First-principles data

InAlN2 (space group Pmc21), at 600 K | r2SCAN | median phonon MFP for thermal transport: 150 nm | median phonon group velocity (heat-carrying modes): 3.5 km/s | median heat-carrier lifetime: 42 ps
Ni1 Si1 (space group Pmmn, orthorhombic), at 300 kelvin | r2SCAN | cubic force at classical thermal amplitudes (% of harmonic): 17 | percentage share of four-phonon interactions in the scattering of heat-conducting phonons: 7 | percent of lattice heat conduction due to interband phonon tunneling: 1
Mg1 O10 P2 V2 (space group P1, triclinic) | r²SCAN+U | effective mass of holes in the b direction: 2.4 m_e | hole eff. mass (11° from bc-plane normal): 38 m_e
Ba1 O3 S1 (space group Pm, monoclinic) | r2SCAN | electron effective mass m<sub>n</sub>* (density of states): 4.3 m_e | effective conduction band density of states (300 K): 2.2e+20 per cm³ | spacing of the two lowest CBs: 0.19 eV | effective mass of holes: 3.3 m_e | DOS effective mass m*<sub>DOS</sub> (holes): 3.9 m_e | effective density of states in the valence band at 300 K: 1.9e+20 per cm³
Cd1 Mg2 O4 Pb1 (space group Pmm2, orthorhombic) | MS0 | directionally averaged hole effective mass (harmonic mean): 2.006 m_e | median photon energy of the optical transitions: 5.886 eV
Ca2MnI6 (space group R-3) | r²SCAN+U+rVV10 | average electron effective mass: 1.60 m_e
Al1 In1 P2 (space group P-4m2, tetragonal), P<sub>In</sub>, at the defect's most favorable μ limit | r²SCAN with HSE06 band edges | formation energy (E<sub>F</sub> = E<sub>g</sub>/2): 1.85 eV
Ga2 In3 P2 Sb3 (space group R3m, rhombohedral) | PET-OMAD-S+D3(BJ) (machine-learned potential) | formation enthalpy: -0.02 eV atom⁻¹
La4PNS2 (space group P2/m) | r2SCAN | nearest-neighbour bond length d(La–N): 2.73 Å | nearest-neighbour bond length d(La–P): 2.89 Å | nearest-neighbour bond length d(La–S): 2.92 Å
CrB-type NdPt | r2SCAN | V/N: 24.1 Å³ per atom; vs lab value: volume = 23.51 Å³/atom (diffraction)
MgSnN2 (space group Pbam) | HSE06 | calculated minimum direct energy gap: 2.13 eV | mass per unit volume: 5.08 g/cm3 | signed distance to the hull of all other phases (positive above): 17 meV/atom; vs lab value: MgSnN2 (alloy, Fm-3m): band gap = 2.3 eV
Co2 Ge1 La1 P1 (space group I4mm, tetragonal) | r2SCAN | per-atom electron population of the occupied La(5d) states: 2.3 | occupied La 5d band center relative to the Fermi level: -2.98 eV | per-atom electron population of the occupied La(4f) states: 0.2 | occupied La 4f band center relative to the Fermi level: -2.01 eV | per-atom electron population of the occupied Co(3d) states: 7.9 | occupied Co 3d band center relative to the Fermi level: -1.96 eV
TiAl(001) (P4/mmm)/Y<sub>2</sub>O<sub>3</sub>(110) (Ia-3) junction | r²SCAN+rVV10 | shortest nearest-neighbor distance across the interface: 1.88 Å | interface dipole barrier: 3.19 eV
Ce2 Ir4 Li1 Si3 (space group P-4m2, tetragonal) | r2SCAN | electric field gradient V<sub>zz</sub> at Li: 0.07 ×10²¹ V/m² | asymmetry parameter of the electric field gradient at Li: 0.00 | size of the Li NMR quadrupolar coupling C<sub>Q</sub>: 0.064 MHz | highest-frequency Li NQR line: 0.032 MHz
Bi2 La1 O6 Sc1 (space group P2<sub>1</sub>, monoclinic) | r²SCAN+rVV10 | formation enthalpy: -2.58 eV atom⁻¹
Fm-3m Pt(110) on Pnma CsPbBr3(010) | r²SCAN+rVV10 | shortest nearest-neighbor distance across the interface: 2.51 Å | interface dipole barrier: 0.123 eV